DFT results

Measurements on Br6K2Te (Fm-3m) find a volume of 34.47 Å³/atom (diffraction). r2SCAN+rVV10 gives tetragonal Br6K2Te a mean atomic volume of 32.8 Å3/atom. HSE predicts that CaCuPtSi2 [I-4m2] (ε_biax = +1.2% in the (001) plane) has a mean atomic volume of 17.1 Å3/atom. HSE gives LiScPb2O6 [R3] a mean atomic volume of 12.5 Å3/atom. When PbSe2Ta (P-6m2) is measured, the volume is 23.96 Å³/atom (diffraction). r²SCAN gives PbSe2Ta [P-6m2] a mean atomic volume of 23.4 Å3/atom.